DFT results

crystal  space group  system  functional  remark  result  measured
Y2SnP  R-3m  119Sn Mössbauer spectrum  r2SCAN+rVV10  -  isomer shift against CaSnO3 or SnO2 (Sn) 2.15 mm/s; quadrupole splitting (Sn) 2.48 mm/s; field gradient Vzz (Sn) -29.9 ×10²¹ V/m²; field gradient's asymmetry (Sn) 0.00  -
Mg-Pd-Au compound MgPd$_3$Au$_{12}$  P4/mmm, No. 123  -  r2SCAN  -  states at Fermi level with spin-orbit coupling 0.33 per eV per atom  -
Sc-Ir-Zn compound Sc$_3$IrZn$_2$  Cmmm, No. 65  (110) surface, terminated by half a layer of Sc over Zn, Sc and Ir  r2SCAN  -  work function 3.3 eV  -
ZrTiMoO6  Pc  -  r2SCAN+U and HSE06  -  elastic constant (C11) 278 GPa; elastic constant (C12) 195 GPa; elastic constant (C13) 164 GPa; elastic constant (C22) 278 GPa; elastic constant (C23) 165 GPa; elastic constant (C33) 440 GPa  -
Hf$_2$GeN  P6$_3$/mmc, No. 194  (0001) in-plane biaxial strain of -1.2%  r2SCAN  -  lowest optical phonon at the zone centre (negative if imaginary) 63.40 cm⁻¹  -
Mg$_{16}$Cr$_7$N$_{24}$S  Pm, No. 6  -  r2SCAN  the magnetic order is undecided  magnetic moment 0.2 μB/atom  -
titanium dioxide  P3$_1$21, No. 152  -  r2SCAN shifted to the HSE06 gap  -  refractive index at long wavelengths 1.83; electronic permittivity 3.33; refractive index at 589 nm 1.87; birefringence at long wavelengths 0.016; birefringence at 589 nm 0.019; Abbe number 25  TiO2 (phase not stated): refractive index = 2.71 (average index); TiO2 (rutile, P42/mnm): electronic permittivity = 7 (single crystal, direction not clearly stated), size of the birefringence = 0.287 (at 589 nm)
Ga$_2$TeS  P6$_3$mc, No. 186  atomically thin sheet, layer count 1  rVV10  -  cleavage energy 0.3 J/m2  -
SrMg$_2$Ge$_2$ (strontium magnesium germanide)  I4/mmm, No. 139  -  r2SCAN  -  calculated band gap 0.0 eV  -
C4H6AgN3O3S  P-1  -  r2SCAN+rVV10  -  hole mass (at 7° from the normal to the ab plane) 7.0 m_e; hole mass (at 14° from b) 16 m_e  -
Ac$_2$Be$_2$SiO$_7$  P-42$_1$m, No. 113  -  r2SCAN  -  field gradient Vzz (Si) 1.84 ×10²¹ V/m²; field gradient's asymmetry (Si) 0.00  -
dicalcium cuprate  Immm, No. 71  -2% uniaxial strain parallel to [100]  r2SCAN  -  calculated band gap 0.0 eV  unstrained Ca2CuO3 (Immm): band gap = 1.7 eV (electron spectroscopy)
Na3GaP2  Ibam  -  r2SCAN  -  electron density of states mass 0.91 m_e; effective density of conduction states at 300 K 2.2e+19 per cm³; distance to the next conduction band 1.26 eV; hole mass 1.2 m_e; hole density of states mass 2.6 m_e; effective density of valence states at 300 K 1.1e+20 per cm³  -
Ti-Rh-Zn compound Ti$_3$Rh$_4$Zn  P4/mmm, No. 123  -  r2SCAN  -  interband ε2 (3 eV) 27; interband ε2 (5 eV) 11  -
BaGa$_2$O$_3$S (010)  Imm2, No. 44  terminated by Ba$_2$S$_2$ over 2 O and, on the other side, terminated by 2 O over 2 Ga  r2SCAN  -  mean surface energy 0.72 J/m²; filled surface states above valence top 0.70 eV; mean tensile surface stress averaged over directions 0.2 N/m  -
Ca2GeS4  Pnma  electrons  HSE06 with spin–orbit coupling  -  highest power factor over relaxation time (300 K) 8.7 ×10¹⁰ W/(m K² s); highest power factor over relaxation time (600 K) 18 ×10¹⁰ W/(m K² s); highest power factor over relaxation time (900 K) 25 ×10¹⁰ W/(m K² s)  -